{"formula": "CsCl-type PdIn", "xc": "the RPA on formation and cohesion (on PBEsol's orbitals)", "cohesive energy in the random-phase approximation [eV/atom]": 3.54}
{"formula": "B1 zirconium nitride", "case": "+1.5% [110]/[001] shear strain", "measured": "unstrained ZrN (Fm-3m): electron–phonon coupling constant = 0.6266 (by McMillan's formula)", "xc": "PBEsol", "total EPC strength λ": 0.690, "mean free path of electrons at 300 K [nm]": 6.111}
{"formula": "In", "sg": "I4/mmm", "case": "at 1.5 GPa", "measured": "In (I4/mmm) at ambient pressure: resistivity = 8.33 μΩ cm (in the basal plane, 298 K), electron–phonon coupling constant = 0.81 (empirical, from tunnelling, Tc and specific heat); In (tetragonal, I4/mmm) at ambient pressure: resistivity = 8 μΩ cm (single crystal, along c, 298 K)", "xc": "PBEsol", "ab-plane electron-phonon resistivity at 300 K [μΩ cm]": 6.264, "300 K lattice-scattering resistivity along c [μΩ cm]": 6.825, "total EPC strength λ": 0.814, "mean free path of electrons at 300 K [nm]": 10.91}
{"formula": "Ba2 Ni1 Si1", "sg": "Pmmn", "xc": "r2SCAN", "remark": "the magnetic order is undecided", "largest local moment [μ_B]": 0.12, "saturation magnetic polarisation J_s [T]": 0.03, "absolute DOS spin polarization at E_F [%]": 4, "min(E_non-FM) − E_FM [meV per magnetic atom]": 0.0}
{"formula": "Ge1 N1 Na1 S1", "sg": "Pmn21", "xc": "HSE06", "calculated electronic band gap [eV]": 1.61}
{"formula": "thortveitite-type Mg2As2O7", "sg": "C2/m", "xc": "an optimally tuned hybrid (PBE-based)", "tuned short-range Hartree–Fock exchange fraction [%]": 32.3, "spread of the Wannier function used for tuning [Å²]": 0.84}
{"formula": "Br7 Os1 S1", "sg": "P1", "case": "transition: Néel", "xc": "r2SCAN linear response, Monte Carlo", "Néel temperature from linear-response theory [K]": 96}
{"formula": "fluorite-type strontium chloride", "measured": "shear modulus = 14.41 GPa (fluorite, single crystal, 298 K, isotropic Hill average from single-crystal elastic constants, Brillouin scattering), C11 = 70.2 GPa (195 K, ultrasonic pulse echo), C12 = 16 GPa (fluorite, single crystal, 300 K, ultrasonic)", "xc": "PBEsol", "reciprocal of the direction-averaged inverse hole effective mass [m_e]": 1.012, "arithmetic mean of the Voigt and Reuss shear moduli [GPa]": 15.05, "VRH Young's modulus [GPa]": 39.89, "single-crystal elastic constant C11 [GPa]": 73.21, "single-crystal elastic constant C12 [GPa]": 20.56}
{"formula": "beta-silicon carbide", "measured": "formation enthalpy = -65.3 kJ/mol (cubic, beta, 298.15 K)", "xc": "r2SCAN", "formation energy from the elements [eV/atom]": -0.36}
{"formula": "Na2TiO3", "sg": "Imm2", "xc": "HSE06", "V/N [Å³/atom]": 11.9}
{"formula": "Ge1 S1 Se1 Sn1", "sg": "R3m", "xc": "PET-OMat-S (machine-learned potential)", "frequency of the lowest Γ-point optical mode (negative values denote imaginary frequencies) [1/cm]": 63.13}
{"formula": "Ag1 Cu1 In2", "sg": "P-3m1", "xc": "WC", "V/N [Å³/atom]": 20.2}
{"formula": "gold oxychloride (AuOCl)", "sg": "P21/c", "xc": "r2SCAN+D4", "calculated density [g cm⁻³]": 7.03, "E_compound − E_competing phases [meV/atom]": 53}
{"formula": "Bi2Te2Se", "case": "sheet, two layers, parallel, Te over Te", "xc": "PET-MAD-S 1.6+D3(BJ) (machine-learned potential)", "interlayer binding energy E_b of the two sheets [J/m²]": 0.184}
{"formula": "F7 Hg2 Sb1", "sg": "C2", "xc": "r2SCAN+D4", "calculated density [g cm⁻³]": 6.02}
{"formula": "Rb2CrSe2", "sg": "Immm", "xc": "r2SCAN+rVV10", "energy separation between the highest and second-highest valence bands at the VBM k-point [eV]": 0.94, "minimum energy separation to the next conduction band for states near the CBM [eV]": 0.62, "minimum energy spacing between the highest and second-highest valence bands near the band edge [eV]": 0.39}
{"formula": "alpha-germanium telluride", "sg": "R3m", "case": "at 4.5 GPa", "measured": "GeTe (Fm-3m) at ambient pressure: volume = 26.81 Å³/atom (diffraction)", "xc": "LDA", "V/N [Å³/atom]": 23.6}
{"formula": "F6 Fe2 Li1", "sg": "P3", "case": "transition: Curie", "xc": "r2SCAN+U fit to orders", "Curie temperature T_C in the mean-field approximation (energy-mapping method) [K]": 133, "θ_CW (fit to energies of magnetic configurations) [K]": -33, "magnon bandwidth from energy mapping [meV]": 21, "spin-wave stiffness D from energy mapping [meV Å²]": 30}
{"formula": "P1 Pt1 Y1", "sg": "F-43m", "xc": "AM05", "calculated electronic band gap [eV]": 0.00}
{"formula": "HfNbC2", "sg": "R-3m", "xc": "SevenNet-0 (machine-learned potential)", "remark": "without LO-TO splitting", "highest-frequency Γ mode without LO–TO splitting [1/cm]": 640}
{"formula": "Ac1 O3 Sc1", "sg": "R3m", "xc": "r2SCAN+rVV10", "formation energy from the elements [eV/atom]": -3.64}
{"formula": "Mo1 Re1 S4", "sg": "Cm", "case": "free-standing 2D crystal, layer count 1", "xc": "PBE+D3(BJ)", "energy of cleavage [J/m²]": 0.58}
{"formula": "Li2 Mn1 Ni1 O4", "sg": "P2", "xc": "r2SCAN+U", "calculated smallest direct band-gap energy E_g,dir [eV]": 1.88}
{"formula": "Cl4 I2 W1", "sg": "Cm", "xc": "HSEsol", "V/N [Å³/atom]": 31.8}
{"formula": "C2 Hf1 Ta1", "sg": "P4/mmm", "xc": "r2SCAN", "room-temperature resistivity [μΩ cm]": 18.1}
{"formula": "Cr2 Ge1 Se4", "sg": "C2/m", "xc": "r2SCAN+rVV10", "m_h* along the heaviest direction [m_e]": 0.88, "energy separation between the highest and second-highest valence bands at the VBM k-point [eV]": 1.02, "minimum energy separation to the next conduction band for states near the CBM [eV]": 0.33, "minimum energy spacing between the highest and second-highest valence bands near the band edge [eV]": 0.53}
{"formula": "Ca3 Ge1 O1", "sg": "Pnma", "xc": "PBE", "calculated density [g cm⁻³]": 3.26, "E_compound − E_competing phases [meV/atom]": -14, "E_coh [eV/atom]": 4.08}
{"formula": "La1 O6 Sr1 Ta1 Zn1", "sg": "F-43m", "xc": "r2SCAN", "calculated electronic band gap [eV]": 3.18}
{"formula": "Fe1 Ru1", "case": "(110) thin film, thickness ~8 Å, Ni replacing the outermost Ru atoms", "xc": "PBE+rVV10L", "net spin moment [Bohr magnetons per atom]": 1.92}
{"formula": "CdTe grown at 800 °C (anion share 0.2) with Na at a doping level of 10^16.65 cm⁻³", "xc": "r2SCAN", "log10 p (cm^-3)": 16.88, "acceptor transition level relative to the VBM [eV]": 0.0498, "log10(compensating charge concentration [cm^-3])": 16.23, "chemical-potential supersaturation [eV]": -0.594}
{"formula": "Al1 Mo1 Rh1 Ru1", "sg": "P4mm", "xc": "PBEsol", "formation energy from the elements [eV/atom]": -0.47}
{"formula": "Ca1 Hf2 O6 Sr1", "sg": "P4/mmm", "xc": "PBE+U", "m_e* [m_e]": 0.48}